{"formula": "monoclinic LiBO₂", "xc": "r2SCAN+rVV10", "formation energy from the elements [eV/atom]": -2.56, "measured": "formation enthalpy = -1032.2 kJ/mol (298.15 K)"}
{"formula": "BaMgF4", "sg": "Cmc21", "xc": "PBE0", "calculated energy gap [eV]": 9.93, "measured": "optical gap = 9.5 eV (absorption onset from transmission and excitation spectra)"}
{"formula": "beta-cristobalite SiO₂", "sg": "I4̄2d", "case": "(110) plane strained biaxially by -1.5%", "xc": "GGA-PBEsol", "longitudinal sound velocity vl (polycrystalline) [km/s]": 5.233, "vt (polycrystal) [km/s]": 3.482, "elastic Debye temperature θD [K]": 462.6, "measured": "unstrained SiO2 (amorphous): transverse speed of sound = 3.75 km/s (approximate); unstrained SiO2 (quartz, P3121): longitudinal speed of sound = 6.05 km/s, Debye temperature = 560 K (single crystal, low-temperature limit)"}
{"formula": "LaYNi₄", "sg": "F4̄3m", "case": "(311) facet, without spin polarization", "xc": "r2SCAN+rVV10", "surface energy per unit area [J/m^2]": 1.58}
{"formula": "LiHfSe₂", "sg": "P3̄m1", "xc": "r2SCAN+rVV10", "minimum plasma frequency over polarization directions [eV]": 1.86, "flat-surface absorptance averaged over the solar spectrum [%]": 59, "−ε1/ε2 at 633 nm": 0.00, "spectral reflectance at 633 nm [%]": 12, "visible light transmittance of a 10 nm thick film [%]": 73}
{"formula": "MnV₃O₅", "sg": "P1̄", "xc": "r2SCAN+U", "density ρ [g cm⁻³]": 4.90}
{"formula": "Rb₂Nb₂OSe₅", "sg": "P2₁", "xc": "r2SCAN+rVV10", "static relative permittivity": 14.7}
{"formula": "PbHfGeTe4", "sg": "P21/m", "xc": "r²SCAN", "net magnetization [μB per atom]": 0.00}